We ran GGA-PBEsol on Hf9CdSn2 in P4/mmm and found that its bulk modulus B is 117 GPa.

When Co₂GaSc₂ in Immm is calculated with r²SCAN, the bulk modulus B is 115 GPa.

When Ba₉Br₁₆Sn₅ in R3̄m is calculated with r²SCAN, the bulk modulus B is 29 GPa.

We ran r²SCAN on Pt₂W in Cmcm and found that its bulk modulus B is 314 GPa.

When CuMnO2 (C2/m) is measured, the bulk modulus is 116 GPa (monoclinic distorted delafossite, powder, synchrotron XRD in diamond anvil cell). When CuMnO₂ in C2/m is calculated with BLYP, Reuss's bound, as under hydrostatic pressure, the bulk modulus B is 62 GPa.

When O₁₃V₆ in C2/m is calculated with PBE+U, the bulk modulus B is 152 GPa.

We ran SevenNet-0 (machine-learned potential) on CsAgTe in P63/mmc and found that its bulk modulus B is 17 GPa.

Experimentally, EuIrGe3 (I4mm) has a bulk modulus of 100 GPa (powder, 295 K, synchrotron XRD to 38 GPa in neon). When EuIrGe3 in I4mm is calculated with r²SCAN, the bulk modulus B is 102 GPa.